When unstrained GeMgO3 (Pbca) is measured, the optical gap is 5.68 eV (polycrystal, 295 K, diffuse reflectance). post-perovskite GeMgO₃ (Cmcm) (+2% biaxial strain in the (010) plane, other dimensions held) was studied in rMS-RPBEl, where its computed band-gap energy equals 2.56 eV.

Within HSE06, In₄NiPd₂ (R3̄m) is found to have a computed band-gap energy of 0.00 eV.

Experimentally, AgCNS (C2/c) has a band gap of 3.4 eV (powder, nanostructure, diffuse reflectance). Within HSE06, AgCNS (R3m) (+1.5% uniaxial strain along [1-100]) is found to have a computed band-gap energy of 3.38 eV.

Within HSE06, Be₂S₄Si (P4̄2m) is found to have a computed band-gap energy of 3.17 eV.

stannite Cu₂HgSiTe₄ was studied in HSE06, where its computed band-gap energy equals 0.84 eV.

Experiment gives InSb (F-43m) a band gap of 0.17 eV (zincblende, 300 K). Within LC-ωPBE, InSb-I (on the r2SCAN+rVV10 structure) is found to have a computed band-gap energy of 4.41 eV.

Within PBEsol+DMFT, MnPt₇ (I4/mmm) (on the lattice of TiPt7) is found to have a computed band-gap energy of 0.00 eV.

When Mo3O12Y2 (phase not stated) is measured, the optical gap is 4.1 eV (undoped, sol-gel sample, absorbs water, optical absorption). orthorhombic Mo₃O₁₂Y₂ (Pbcn) was studied in HSE06, where its computed band-gap energy equals 5.48 eV.

O₆Ti₂V (Pnnm) was studied in HSE06, where its computed band-gap energy equals 2.78 eV.

CdO₆Zn₅ (C222) (on the lattice of MgZn5O6) was studied in r2SCAN+D3(BJ)-ATM, where its computed band-gap energy equals 0.87 eV.

LiCm(CO₃)₂ (C2/c) was studied in HSE06, where its computed band-gap energy equals 6.21 eV.

Within HSE06, ordered Cs₀.₇₅Rb₁.₂₅SHI (P4) is found to have a computed band-gap energy of 4.35 eV.

Within HSE06, BiCaHgNa (F4̄3m) is found to have a computed band-gap energy of 0.31 eV.

In experiments on unstrained STi2 (Pnnm), the band gap is 0 eV (metallic, no gap). STi₂ (P6₃/mmc) (on the lattice of Ti2Se) was studied in SCAN, where its computed band-gap energy equals 0.00 eV.

ZrNb3Ru (R3m) was studied in HSE06, where its computed band-gap energy equals 0.00 eV.

BaV5O8 (P4/m) was studied in LDA, where its computed band-gap energy equals 0.00 eV.

Within HSE06, Bi₂CdSn (Fm3̄m) is found to have a computed band-gap energy of 0.00 eV.

Al₅Cu₃NiRh (P4mm) (-2% biaxial strain in the (100) plane) was studied in WC, where its computed band-gap energy equals 0.00 eV.

Cd₆Sb₂Te₄Zn (C2) was studied in G0W0 with spin-orbit coupling, where its computed band-gap energy equals 1.09 eV.

AgNO₄Rb₂ (P2₁) was studied in r2SCAN, where its computed band-gap energy equals 1.04 eV.

Within HSE06, InRhIrO6 (P-31c) is found to have a computed band-gap energy of 0.00 eV.

When LiMgBi (F-43m) is measured, the band gap is 0.4 eV (antifluorite type). Within r2SCAN+rVV10, half-Heusler LiMgBi (F-43m) is found to have a computed band-gap energy of 1.10 eV.

Bi2O2(C4O4) (C2/m) was studied in GW (G0W0 from r2SCAN), where its computed band-gap energy equals 4.28 eV.

Within PBEsol, ordered Sn₀.₅Ge₀.₅ (P6̄m2) (-1.5% uniaxial strain along [0001]) is found to have a computed band-gap energy of 0.00 eV.